Computed values

Compound  Symmetry  System  Functional  Coefficient of the T-linear term in the electronic heat capacity [mJ/(mol K²)]  lab value
Nb2IrAl3  P63/mmc  -  PBEsol+DMFT  8.220  -
NiSi  Pmmn, no. 59  +3.38% shear strain between [001] and [010]  PBEsol+DMFT  1.368  unstrained NiSi (Pnma): Sommerfeld coefficient = 1.73 mJ/(mol K²)
Zr6OsNi  I4/mmm, no. 139  -  PBEsol+DMFT  21.648  -
ScRu3B2  P6/mmm, no. 191  -  PBEsol+DMFT  9.390  -
FeZn2Al3Ga3  P-62m, no. 189  -  PBEsol+DMFT  9.423  -
FeIrAs  P-62m  on the lattice of FeCoAs  PBEsol+DMFT  31.68  -
Mn2Fe4Ni  R-3m, no. 166  -  PBEsol+DMFT  44.793  -
Co2Pt2Ni3  C2/m  +0.8% uniaxial strain along [010]  PBEsol+DMFT  106.75  -
Y3Ru4Bi  C2/m  -  PBEsol+DMFT  12.928  -
YTiB4  Immm, no. 71  on the lattice of YZrB4  PBEsol+DMFT  4.332  -
HfMoWN3  Imm2, no. 44  at 5 GPa  PBEsol+DMFT  8.034  -
L10 VPt  -  +1.5% biaxial strain in the (100) plane  PBEsol+DMFT  4.812  -
TaMoAuPt  Pmmm, no. 47  -  PBEsol+DMFT  9.784  -
WMo2Al8  C2/m, no. 12  (100) facet, 4.5 Å film  PBEsol+DMFT  11.23  -
Sr2RhNiSi2  P-4m2  -  PBEsol+DMFT  11.628  -
TaNb2WP4  Pmm2, no. 25  -  PBEsol+DMFT  9.096  -